ScGe2SbSe5 in P3m1 was studied in rev-vdW-DF2 (remark: doubtful), where its electron effective mass equals 0.58 m_0.
Within LDA (VWN), AlYO3 in P3m1 is found to have an electron effective mass of 0.39 m_0.
Within r²SCAN+D4, ZrRhBi in F-43m is found to have an electron effective mass of 1.31 m_0.
Within DFT-PBE, HgGa2Te4 in I-4 (on the lattice of HgIn2Te4) is found to have an electron effective mass of 0.07 m_0.
MgGe2As2S2 in P-3m1 was studied in r²SCAN+rVV10, without spin-orbit coupling, where its electron effective mass equals 0.32 m_0.
Within DFT-r2SCAN, C3Si2 in R3m (+1.5% biaxial strain in the (0001) plane) is found to have an electron effective mass of 0.42 m_0.
Experimentally, CdSe (F-43m) has an electron mass of 0.119 m_e (film, doped, 10.5 nm, 4.2 K, cyclotron resonance). sphalerite-type CdSe (-1.6% uniaxial strain along [001]) was studied in DFT (LDA), where its electron effective mass equals 0.05 m_0.
NaNCO in R3m was studied in GLLB-SC, where its electron effective mass equals 0.67 m_0.
In the lab, unstrained SrO (Fm-3m) shows an electron mass of 0.77 m_e (polaron, Hall mobility). B1 SrO (-0.5% biaxial strain in the (111) plane) was studied in GLLB-SC, where its electron effective mass equals 0.57 m_0.
Within DFT (LDA), c-BAs (remark: doubtful) is found to have an electron effective mass of 0.29 m_0.
When unstrained ZnS (zincblende, F-43m) is measured, the electron mass is 0.3 m_e (298 K). zinc blende ZnS in F-43m (-0.8% biaxial strain in the (001) plane) was studied in rev-vdW-DF2, where its electron effective mass equals 0.17 m_0.
half-Heusler TiNiSi (-1.2% uniaxial strain along [001]) was studied in DFT (LDA) (remark: doubtful), where its electron effective mass equals 0.90 m_0.
half-Heusler ScNiSb (at 10 GPa) was studied in DFT-r2SCAN, where its electron effective mass equals 0.77 m_0.
PbZnS2 in P-4m2 was studied in BLYP, where its electron effective mass equals 0.37 m_0.
Within DFT-r2SCAN, Sr3SnS4 in Fmm2 is found to have an electron effective mass of 0.41 m_0.
In experiments on unstrained In2O3 (cubic, Ia-3), the electron mass is 0.3 m_e. Within r²SCAN+D3(BJ), rhombohedral In2O3 (+4.5% shear strain between [1-100] and [0001]) is found to have an electron effective mass of 0.19 m_0.
Ga2BAl3N6 in P31m (-1% biaxial strain in the (0001) plane) was studied in DFT-PBEsol, where its electron effective mass equals 0.30 m_0.
Ga2AlP2Sb in I-4m2 was studied in DFT-PBEsol, where its electron effective mass equals 0.10 m_0.
2H-LiNbS2 in P63/mmc (at 6 GPa) was studied in TASK, where its electron effective mass equals 0.53 m_0.
Within DFT-r2SCAN, Cs2Pb2O3 in R-3m is found to have an electron effective mass of 0.47 m_0.
rock-salt NaF in Fm-3m was studied in mBJ, where its electron effective mass equals 0.69 m_0.
α-Li3Sb was studied in DFT-r2SCAN, where its electron effective mass equals 0.30 m_0.
CsO in P63/mmc was studied in revPBE+D3, where its electron effective mass equals 1.61 m_0.
Within DFT (LDA), ordered AlP0.5Sb0.5 in P-4m2 (remark: doubtful) is found to have an electron effective mass of 0.21 m_0.